DFT results

Formula, Symmetry, Case, Functional, Remark, Result, expt.
NiO, P4/mmm, on the lattice of SnO, DFT-r2SCAN, -, net magnetization 0.7 μB/atom, -
GeSbAsO6, P312, -, "r²SCAN+rVV10, calibrated", -, ¹²¹Sb Mössbauer isomer shift -12.36 mm/s, -
hexagonal close-packed lutetium, -, -1% uniaxial strain along [0001], DFT-PBEsol, -, volume 27 Å^3/atom, unstrained Lu (P63/mmc): volume 29.69 Å³/atom (diffraction)
Na4ClF3, Pm-3m, -, DFT-PBE, doubtful: the cell and its end members may not have kept one structure, mixing energy relative to NaCl and NaF in the Fm-3m structure 112.6 meV/atom, -
thallium strontium niobium oxide (TlSr2NbO6), P21/c, -, DFT-r2SCAN, -, crystallographic density D_x 6.75 g/cm³; energy above the convex hull of competing phases 0 meV/atom; cohesive energy of the solid 5.52 eV atom⁻¹, -
MgZnSe2, R-3m, -, DFT-PBEsol, -, volume 19 Å^3/atom, -
BiLuO2Se, Cmcm, -, DFT-HSE06, -, computed energy gap 2.1 eV, -
SrHBr, P4/nmm, -, "PBEsol's bands and phonons, by Fröhlich's formula", -, dimensionless Fröhlich electron–phonon coupling for the carrier type with the stronger coupling 2.9, -